First-principles data

Within r²SCAN, hexagonal IrMg4La (P-62m) is found to have an average volume per atom of 22.9 Å3/atom.
orthorhombic Ag2SO4 (Fddd) was studied in HSE06, where its average volume per atom equals 14.2 Å3/atom. Experiment gives it a volume of 13.40 Å³/atom (diffraction).
trigonal TiNi (P31m) (uniaxially strained by +2% along [0001]) was studied in PET-OMat-S (machine-learned potential), where its average volume per atom equals 13.6 Å3/atom. Experiment gives unstrained TiNi (P21/m) a volume of 13.68 Å³/atom (diffraction).
Within AM05, TiNb2 (I4/mmm) is found to have an average volume per atom of 17.2 Å3/atom.